Computed values

| Crystal | Symmetry | System | Method | Remark | Result | observed |
|---|---|---|---|---|---|---|
| orthorhombic TiGe | Pnma | - | r²SCAN | - | average volume per atom 16.0 Å³ per atom | - |
| TaNO | I41md | -4.5% biaxial strain in the (001) plane, other dimensions held | optB88-vdW | - | E_strain 108.8 meV/atom; avg. in-plane stress (+ = tension) -31.48 GPa | - |
| YbCuBi | P63/mmc | - | r²SCAN | - | distance between the nearest copper and bismuth atoms 2.63 Å; distance between the nearest ytterbium and copper atoms 3.30 Å | - |
| LiNiO2 | C2/m | - | r²SCAN | - | bulk modulus B_0 140 GPa | - |
| tetragonal Ti2AuAl2 | P4/mbm | - | r²SCAN | - | shear elastic modulus 85.2 GPa; E 209 GPa; Poisson's ratio 0.22; density 6.93 g/cm3; bulk modulus B 124 GPa; universal anisotropic index 0.29 | - |
| cubic Rb2TiF6 | - | - | r²SCAN | - | E above hull 19 meV/atom; cohesive energy 4.79 eV/atom; density 3.51 g/cm3 | Rb2TiF6 (P-3m1): density = 3.6 g/cm³ |
| orthorhombic SrMgCu10 | Pmmm | - | r²SCAN | - | unscreened plasma frequency 5.46 eV; v_F,rms 7.38 ×10⁵ m/s; ρ_0λ product 12.8 ×10⁻¹⁶ Ω m²; smallest principal plasma frequency 4.77 eV; maximum plasma frequency 6.47 eV; resistivity × MFP along the best axis 9.65 ×10⁻¹⁶ Ω m² | - |
| orthorhombic Sr2CaWO6 | Pmmn | - | r²SCAN | - | calculated min. direct gap 3.33 eV; calculated E_g (with SOC) 3.29 eV | Sr2CaWO6 (P21/c): band gap = 3.6 eV (powder, diffuse reflectance); Sr2CaWO6 (double perovskite, P21/c): band gap = 3.51 eV (powder, optical gap quoted from earlier work) |
| orthorhombic CsZr6GaSi9Te2 | Pmm2 | - | r²SCAN+rVV10 | - | net magnetic moment μ 0.00 μB per atom | - |
| orthorhombic MgAsP | I212121 | 1 + 1 superlattice | SG4 | doubtful | mean electronic dielectric constant ε_∞ 10.85; direction-averaged n(0) 3.293 | - |
| rhombohedral InTe | R-3m | at 300 K | r²SCAN+rVV10 | - | median v_g (heat carriers, highest-κ direction) 1.2 km/s; median relaxation time of heat-carrying phonons along the highest-κ direction 59 ps | - |
| rhombohedral NiTcF6 | R-3 | - | HSE | - | calculated min. direct gap 4.89 eV | - |
| monoclinic MnPdAu | Cm | - | r²SCAN | - | EFG V_zz (Mn) -1.60 ×10²¹ V/m²; electric field gradient asymmetry η at the manganese nucleus 0.87; magnitude of e²qQ/h at the Mn site 12.8 MHz; highest Mn NQR frequency 3.45 MHz; EFG V_zz (Pd) 2.33 ×10²¹ V/m²; electric field gradient asymmetry η at the palladium nucleus 0.62 | - |
| BaCa5Mg6 | Cmmm | - | r²SCAN | - | wavelength at the reflectance minimum 410 nm; R at the reflectance dip 54 % | - |
| orthorhombic Sm3InS6 | Pnnm | - | r²SCAN | - | per-atom electron population of the occupied Sm(5d) states 1.8; per-atom electron population of the occupied In(5s) states 0.9; VBM-referenced center of mass of the occupied In 5s partial DOS -6.10 eV; per-atom electron population of the occupied In(5p) states 1.5; per-atom electron population of the occupied S(3p) states 4.7; VBM-referenced center of mass of the occupied S 3p partial DOS -2.12 eV | - |
| orthorhombic KTa5O13 | Pbcm | - | r²SCAN | - | average electron effective mass 3.30 m₀ | - |
| Pb (001) on top of 4H-structured SiC (10−10) | - | - | r²SCAN+rVV10 | this method failed its lab check | interfacial cleavage energy 1.67 J/m^2; W_ad (capped at 2γ_metal) 0.93 J/m^2; wetting angle θ 0 ° | Pb on SiC: work of adhesion = 0.025 J/m² (ceramic, 603 K, liquid metal, reaction-bonded SiC, sessile drop contact angle) |
| layered antiperovskite Li7O2Br3 | I4/mmm | electrons as charge carriers | r²SCAN + spin-orbit coupling | - | Seebeck coefficient (1e+18 cm⁻³ doping, 600 K) -493 uV/K; Seebeck coefficient (1e+19 cm⁻³ doping, 600 K) -298 uV/K; Seebeck coefficient (1e+20 cm⁻³ doping, 600 K) -136 uV/K; Seebeck coefficient (1e+21 cm⁻³ doping, 600 K) -88 uV/K | - |
| Nb(110) on LaScO3(100) (orthorhombic perovskite structure) | - | - | r²SCAN+rVV10 | this method failed a lab check: a work of adhesion's change between two substrates | interfacial cleavage energy 2.04 J/m^2; W_ad (capped at 2γ_metal) 2.04 J/m^2; wetting angle θ 100 ° | - |
| cubic Y12Cu6Bi | Im-3 | - | r²SCAN | - | EFG V_zz (Bi) 0.00 ×10²¹ V/m² | - |
| PdPb2Se | R-3m | - | r²SCAN+rVV10 | - | shear elastic modulus 21 GPa; E 58 GPa | - |
| tetragonal ThZrGe2O8 | I-4m2 | - | r²SCAN | - | electron DOS effective mass 0.53 m₀; effective density of states in the conduction band at 300 K 9.7e+18 cm^-3; energy separation between the two lowest conduction bands 0.44 eV; effective mass of holes 1.1 m₀; m*_DOS,h 6.4 m₀; N_v at 300 K 4e+20 cm^-3 | - |
| β-Si3N4 | P63/m | P on Si's site next to interstitial O | HSE | - | transition level ε(+/0) measured from the VBM 1.36 eV; transition level ε(+/0) measured down from the CBM 4.42 eV; transition level ε(0/-) measured from the VBM 1.65 eV; transition level ε(0/-) measured down from the CBM 4.13 eV | - |
| orthorhombic Ba2InGaO5 | Imma | substitutional Sn impurity at the In site, in the growth that favours it most | r²SCAN with HSE06 band edges | - | formation energy E_f of the defect with charge +1 for a Fermi level at the top of the valence band -1.92 eV; formation energy E_f of the defect with charge 0 for a Fermi level at the top of the valence band 0.97 eV; formation energy E_f of the defect with charge -1 for a Fermi level at the top of the valence band 4.58 eV | - |